Formula; Space group; System; Method; Theoretical E_g [eV]; measured
tetragonal BeCdHg₂Te₄; #121; -; HSE06; 1.1; -
NiRuRh; Imm2; -; r²SCAN; 0.0; -
tetragonal N₂SiZn; #122; -1.2% equibiaxial strain in (001); DD-RSH-CAM; 5.5; -
rhombohedral Ag₂BiI₆In; #146; -; HSE06; 2.4; -
hcp Ga; -; -; LDA; 0.0; Ga (Cmce): band gap = 0 eV (a metal, no gap)
gamma-O₂Te; -; -; DD-r2SCANH with spin-orbit coupling; 4.9; O2Te (P41212): optical gap = 3.5 eV
Na2Ta4O11; R-3c; on the r2SCAN structure; mTASK; 4.6; band gap = 4.1 eV (powder, UV-vis diffuse reflectance)
triclinic C₁₈H₁₀F₆; #2; at a pressure of 4 GPa; HSE06+D3; 1.7; -
monoclinic AgCaS₃Y; #12; -; PBEsol; 0.5; -
Na2CuSbS4; Fmm2; -; HSE06; 1.8; -
monoclinic O₆Se₂Ti; #14; -; GW (G0W0 from r2SCAN); 4.6; -
monoclinic La₄N₂O₃; #12; +0.8% equibiaxial strain in (001); HSE06; 2.7; -
tetragonal O₂Zr; #125; -; r²SCAN; 4.6; O2Zr (phase not stated): band gap = 5.8 eV
K6Ge2O7; P21/c; -; HSE06; 4.9; -
La₀.₁₂₅Sc₀.₈₇₅VO₄; #141; configurationally random alloy; HSE06; 4.1; -
tetragonal BaCl₂F₈; #82; -; HSE06; 5.5; -